Computed values

- Li₁₄O₁₄Pb₃Rb₂ (space group Immm): HSE06 theoretical least direct gap 3.66 eV, theoretical band gap with spin-orbit coupling 3.44 eV, theoretical least direct gap with spin-orbit coupling 3.68 eV
- IrNiSi₂ (space group Pmc2₁): r²SCAN states at Fermi level with spin-orbit coupling 0.31 per eV per atom, cohesive energy with spin-orbit coupling 5.66 eV/atom
- GaInPdRu (space group Pmmm): BEEF-vdW lowest optical phonon at the zone centre (negative if imaginary) 82.58 cm⁻¹
- SiZr₂ (space group I4/mcm), -0.8% biaxial strain in the (001) plane: mBEEF volume 18.9 Å³/atom; vs lab value: unstrained SiZr2 (I4/mcm): volume 19.29 Å³/atom (diffraction)
- H₄PdRb₂ (space group I4/mmm): HSE06+BSE energy of the lowest bright exciton 2.649 eV
- malayaite (CaO₅SiSn), (100) facet, top layer O, then O and CaSnSiO: r²SCAN outer atoms move out from slab middle (O) -0.17 Å
- rhenium/alumina interface: r²SCAN with HSE06 band edges (remark: a learned potential made the glass; doubtful) hole barrier 4.01 eV
- tetragonal InGaAs₂(100) [zincblende (110)]/tetragonal cadmium tin arsenide (110) heterointerface: r²SCAN+rVV10 (remark: not checked against measurements) valence offset (film less substrate) 0.05 eV, conduction offset (film less substrate) 0.28 eV
- double perovskite Sr2AlTaO6 (space group Fm-3m), holes: r²SCAN + spin-orbit coupling highest power factor over relaxation time (300 K) 32 ×10¹⁰ W/(m K² s), highest power factor over relaxation time (600 K) 67 ×10¹⁰ W/(m K² s), highest power factor over relaxation time (900 K) 89 ×10¹⁰ W/(m K² s)
- BeCd₂Se₄Zn (space group R3m): PBEsol (remark: doubtful) mean electronic relative permittivity 7.375, long-wavelength refractive index (mean over directions) 2.716
- InAl3Se4 (space group P63mc), on the lattice of InAl3Te4: r²SCAN+D3(BJ) onset of strong absorption (10 per μm) 2.704 eV, reflectance at 589 nm 21.73 %, refractive index at 589 nm 2.738, extinction coefficient at 589 nm 0.141, refractive index at 193 nm 1.723, extinction coefficient at 193 nm 1.859
- Cu₄MnSc (space group F4̄3m): r²SCAN reflectance (450 nm) 51 %, reflectance (550 nm) 53 %, reflectance (633 nm) 58 %, reflectance (650 nm) 58 %
- Br₆LiRb₂V (space group C2/m): r²SCAN+U+rVV10 energy above hull 0.0 meV/atom, density 4.02 g/cm³
- GaPt₄Sn (space group P4/mmm): HSE06 energy of formation -0.56 eV/atom
- Au₄In₉Mg₁₁ (space group Cmmm): r²SCAN resistivity times mean free path along worst axis 16.8 ×10⁻¹⁶ Ω m²
- BaGe2F6 (space group C2/c), electrons: HSE06 + spin-orbit coupling highest power factor over relaxation time (300 K) 19 ×10¹⁰ W/(m K² s), highest power factor over relaxation time (600 K) 28 ×10¹⁰ W/(m K² s), highest power factor over relaxation time (900 K) 32 ×10¹⁰ W/(m K² s)